Simulation summary

## Ba₃Al₅ [No. 194]
r2SCAN meta-GGA results
bulk modulus: 36 GPa

## Cu2CdGeTe2Se2 [C2]
r2SCAN+rVV10 results
bulk modulus: 60 GPa

## AgCu2F4 [C2/c]
r2SCAN meta-GGA results
bulk modulus: 60 GPa

## TiCoCu2 [Fmmm]
EAM (force field) results
remark: doubtful: it relaxed to a cell whose proportions differ from the given one's by over 8%
bulk modulus: 108 GPa

## Gd4Te7 [P-4m2]
r2SCAN meta-GGA results
bulk modulus: 58 GPa

## B2 TmZn
LAK results
bulk modulus: 69 GPa
experiment: bulk modulus = 70.7 GPa (300 K)

## Fe₂CoNi [No. 225]
r2SCAN meta-GGA results
bulk modulus: 188 GPa

## Li6Sb2O7 [P1]
r2SCAN meta-GGA results
bulk modulus: 68 GPa